Calculated properties

Ca7Cu16MnS16 (space group P-3m1), element: Mn / r2SCAN, harmonic, at constant volume / harmonic heat capacity at 298 K by r2SCAN 932 J/(mol K)
Li10BaMg2 (space group Fmmm) / r2SCAN, harmonic, at constant volume / harmonic heat capacity at 298 K by r2SCAN 299 J/(mol K)
Ir2CaSi2 (space group P4/nmm) / r2SCAN, harmonic, at constant volume / harmonic heat capacity at 298 K by r2SCAN 112.0 J/(mol K)
TiN / r2SCAN, harmonic, at constant volume / harmonic heat capacity at 298 K by r2SCAN 36.6 J/(mol K) [lab value: heat capacity 37.2 J/(mol K) (300 K)]
Ga2GeBr8 (space group C2/m) / r2SCAN+rVV10, harmonic, at constant volume / harmonic heat capacity at 298 K by r2SCAN 264 J/(mol K)
Nb4N5 (space group I4/m) / r2SCAN, harmonic, at constant volume / harmonic heat capacity at 298 K by r2SCAN 167.4 J/(mol K)
hexagonal TiZnO3 / r2SCAN, harmonic, at constant volume / harmonic heat capacity at 298 K by r2SCAN 95.0 J/(mol K)
monazite-type CaSO4 (space group P2_1/c) / r2SCAN, harmonic, at constant volume / harmonic heat capacity at 298 K by r2SCAN 99.0 J/(mol K) [lab value: CaSO4 (anhydrite (insoluble), Cmcm): heat capacity 23.82 cal/(mol K) (298 K)]